DFT results

Compound	Space group	System	Functional	Remark	Result	observed
eitelite Na2Mg(CO3)2	-	-	HSE06	-	a-axis lattice constant 4.933 Å; c-axis lattice parameter 16.475 Å	a = 4.939, c = 16.382 Å (single crystal, synchrotron single-crystal XRD)
Ag4SeF3	I4/mmm	-	r2SCAN	-	imaginary part of the interband dielectric function at 3 eV 1.9; imaginary part of the interband dielectric function at 5 eV 4.9	-
Zr4NiCu	I422	-	r2SCAN	-	(ρλ)_max (worst transport axis) 16.4 ×10⁻¹⁶ Ω m²	-
columbite MnNb2O6	-	-	r2SCAN+U	-	bulk-to-shear modulus ratio 2.28; longitudinal wave velocity 6.65 km/s; shear-wave speed cs 3.50 km/s; average elastic wave velocity vm 3.91 km/s; Debye temperature 512 K; minimum lattice contribution to the thermal conductivity 1.5 W/m·K	-
CdZnSn2As4	I-4	at 600 K	r2SCAN+rVV10	-	κ_lat 4.5 W/m·K; isotope-pure lattice thermal conductivity (LTC) 4.5 W/m·K; lattice thermal conductivity κL for 100 nm grains 2.3 W/m·K; lattice contribution to the thermal diffusivity 2.9 mm²/s; constant-volume heat capacity 1.55 MJ/(m³ K); Cv-weighted anharmonic phonon linewidth as % of frequency 3.0	-
BaPdZn3	Pm-3m	-	r2SCAN	-	unscreened Drude plasma energy 3.15 eV; position of the lowest plasmon resonance 1.17 eV; width of the transparency window above the plasmon 0.00 eV; solar absorptance at zero transmittance 50 %; daylight transmission at 10 nm thickness 22 %; average interband dielectric loss factor ε″ over the 800–2500 nm band 15	-
CdIn2SnO6	R3	+1.5% uniaxial strain along [1-100]	SevenNet-0 (machine-learned potential)	-	volume per atom 13 Å^3/atom	-
HgIn2Te4	P-42c	temperature: 600, bands: hse06, carriers: holes, doping: 19	r2SCAN's bands fitted to HSE06's (with spin-orbit coupling)	-	band gap used in the calculation (HSE06 with spin-orbit coupling) 1.17 eV	-
EuFe4Sb12	Im-3	-	r2SCAN	-	Fermi-level density of states g(EF) in the presence of SOC 0.37 per eV per atom	-
Na4KI5	R-3m	-	r2SCAN	-	volume per atom 36 Å^3/atom	-
Ca2IrAgC	P4/mmm	-	r2SCAN	-	reflectivity at 450 nm 40 %; reflectivity at 550 nm 40 %; reflectivity at 633 nm 42 %; reflectivity at 650 nm 47 %	-
Sc4ZrN5	Immm	-	r2SCAN	-	maximum phonon energy 79 meV	-
CaCu2O3	Cmmm	-	r2SCAN	-	T_ord (mean field) 481 K; Curie–Weiss temperature -293 K; bandwidth of the spin-wave dispersion 438 meV; highest magnon speed 210 km/s	-
HfNbMnFe	P4mm	-	r2SCAN	-	stiffness matrix element C11 371 GPa; stiffness matrix element C12 94.8 GPa; stiffness matrix element C13 93.9 GPa; stiffness matrix element C33 369 GPa; stiffness matrix element C44 66.1 GPa; stiffness matrix element C66 71.6 GPa	-
gamma-TeO2	P2_12_12_1	-	r2SCAN	-	Frohlich constant for electrons 2.10; Eb (electron polaron) 121 meV; electron-polaron mass m_pol 1.1 m0; dimensionless Fröhlich hole–phonon coupling constant 4.82; binding energy of the hole polaron 292 meV; h⁺ polaron eff. mass 15 m0	-
rhombohedral YOF	-	Ru interstitial migration, 2+ charge state	HSE06	r2SCAN's barrier changed by +0.42 eV from the smaller supercell to the larger, so it may not be converged in the cell's size; In r2SCAN the search met a form with two or more host atoms on other elements' sites, 3.0 eV under the path's top; If the spin changes on the way, to 2 unpaired electrons, the barrier in r2SCAN could be as low as 4.18 eV; If the spin changes on the way, to 2 unpaired electrons, the barrier in HSE06 could be as low as 4.18 eV	migration barrier in the (0 0 1) plane 4.76 eV	-
Mn3Co8Si5	Pm-3m	-	r2SCAN	without LO-TO splitting	highest optical phonon frequency at Γ 406 cm-1	-
ZnGaPS	R3m	-	HSE06	-	computed Eg 2.8 eV	-
PtAu	P4/nmm	(101) surface, 10.6 Å film	BEEF-vdW	-	DOS within ~0.2 eV of EF 0.779 states/eV per atom	-
BeZn2S2Te	Imm2	-	r2SCAN	-	ρ 4.472 g cm⁻³; nearest-neighbor distance averaged over all atoms 2.313 Å; a-axis lattice constant 3.852 Å; unit-cell parameter b 3.890 Å; c-axis lattice parameter 16.43 Å; mean distance between the beryllium site and the 4 closest atoms 2.315 Å	-
Hf4Ta2Al3C3	C2/c	neutral Al-on-Ta antisite (AlTa), 24-atom cell, from the pure elements	HSE06	doubtful: it includes the strain energy of another functional's geometry	formation energy E_f 2.1 eV	-
InSb(110)/Cu2HgGeS4(110)	-	-	r2SCAN+rVV10 with HSE06 band edges	-	ΔEv (film relative to the substrate) 0.55 eV; ΔEc (film relative to the substrate) -0.45 eV	-
CoPtIrO6	P-31c	at 300 K	r2SCAN+U	-	phononic part of the thermal conductivity for heat flow along the crystallographic a axis 13 W/m·K; κ_lat (b axis) 13 W/m·K; κL,c 6.0 W/m·K	-
ferroelectric LiTaO3	R3c	on the r2SCAN structure	r2SCAN0	-	computed Eg 6.5 eV	band gap 4.71 eV (UV absorption edge)